{"formula": "CeCrGe3 (P63/mmc, 10 atoms per cell, 295 K, diffraction)", "source": "measured", "volume of the unit cell": "187.4 Å³, or 18.74 Å³ per atom"}
{"formula": "SiC (6H, P63mc, 12 atoms per cell, 300 K)", "source": "measured", "volume of the unit cell": "124.1 Å³, or 10.34 Å³ per atom"}
{"formula": "GdTe3 (Cmcm, 16 atoms per cell, 295 K, X-ray diffraction)", "source": "measured", "volume of the unit cell": "477.9 Å³, or 29.87 Å³ per atom"}
{"formula": "K2Ti6O13 (C2/m, 42 atoms per cell, diffraction)", "source": "measured", "volume of the unit cell": "534.5 Å³, or 12.73 Å³ per atom"}
{"formula": "Co21Re2B6 (Cr23C6 type (tau), Fm-3m, 116 atoms per cell)", "source": "measured", "volume of the unit cell": "1163 Å³, or 10.03 Å³ per atom"}
{"formula": "Bi2Te2Se (tetradymite type, R-3m, Z = 3, hexagonal axes)", "source": "measured", "volume of the unit cell": "473.7 Å³, or 31.58 Å³ per atom"}
{"formula": "PaAs2 (ZrSiS type, P4/nmm, 6 atoms per cell)", "source": "measured", "volume of the unit cell": "128.7 Å³, or 21.45 Å³ per atom"}
{"formula": "MgB2 (P6/mmm, Z = 1, polycrystal, X-ray diffraction)", "source": "measured", "volume of the unit cell": "29.03 Å³, or 9.68 Å³ per atom"}